r2SCAN+U gives KCe(SO4)2·H2O in P21/c a mean atomic volume of 13 Å³/atom. Experiment gives it a volume of 13.23 Å³/atom (293 K, diffraction).
r2SCAN+rVV10 gives Cl6 In2 Rb1 Sc1 in R-3 a splitting of the top two valence bands of 0.11 eV.
r2SCAN gives Ca2 Ge1 Ru2 Si1 in P4mm a main component Vzz of the EFG tensor at Ru of 9.08 ×10²¹ V/m², an EFG asymmetry parameter η at the Ru site of 0.16, an unsigned quadrupole coupling constant (QCC) of Ru of 101 MHz, a highest nuclear quadrupole resonance frequency of ruthenium of 30.1 MHz, a main component Vzz of the EFG tensor at Ge of 0.01 ×10²¹ V/m² and a main component Vzz of the EFG tensor at Si of 1.57 ×10²¹ V/m².
r2SCAN + SOC gives In3 S6 Sb1 in P21/m a σ/τ at zero doping and T = 900 K of 0.00015 ×10¹⁸ per Ω m s.
r2SCAN predicts that Ba1 Ir1 O5 in P-1 has a C45 of -4.4 GPa, a C46 of 8.9 GPa and a C56 of 2.8 GPa.
r2SCAN+rVV10 predicts that HoInSnCl6 in P312 has a Ho–Cl nearest-neighbor distance of 2.63 angstrom, a Sn–Cl nearest-neighbor distance of 2.83 angstrom and an In–Cl nearest-neighbor distance of 3.14 angstrom.
HSE06 gives BaCa3Pb8 in R32 a formation energy per atom of -0.2 eV atom⁻¹.
ensemble Monte Carlo (on r2SCAN's valleys corrected by HSE06) predicts that As2 Sr1 Zn2 in P-3m1 (remark: with couplings borrowed from higher states) has an electron drift velocity reduction from E_peak to 2E_peak of 13 %, a maximum electron drift velocity of 1.09 10⁷ cm/s, an applied field needed to bring electrons to 90% of their highest drift velocity of 18 kV/cm, a Monte Carlo electron mobility along the field of 720 cm²/(V s), an average electron energy at 100 kV/cm of 0.430 eV and a mean electron velocity over the first 50 nm of travel (E = 100 kV/cm) of 1.45 10⁷ cm/s.
r2SCAN predicts that N1 Nb3 Pt2 in P4132 has a formation energy per atom of -0.9 eV atom⁻¹.
r2SCAN gives the Cu3 O12 Ru4 Sr1 (110) surface in Im-3 (terminated by half a plane of O over Cu2Ru2O2) an E_vac − EF of 4.9 eV.
r2SCANh predicts that α-NbO2 in I41/a has a calculated smallest direct band-gap energy Eg,dir of 1.48 eV, a calculated fundamental gap including spin–orbit effects of 1.38 eV, a ρ_calc of 5.92 g/cm³ and an E_hull (compound itself excluded from the hull) of -28 meV atom⁻¹. Experimentally, NbO2 (I41/a) has a band gap of 0.88 eV and a density of 5.9 g/cm³ (X-ray).
HSE06 + SOC predicts that holes in the valence band of Pt4 Sb4 Zr3 in I-42m has a thermopower at 900 K for a doping level of 1e+18 cm⁻³ of 704 μV/K, a thermopower at 900 K for a doping level of 1e+19 cm⁻³ of 509 μV/K, a thermopower at 900 K for a doping level of 1e+20 cm⁻³ of 314 μV/K and a thermopower at 900 K for a doping level of 1e+21 cm⁻³ of 135 μV/K.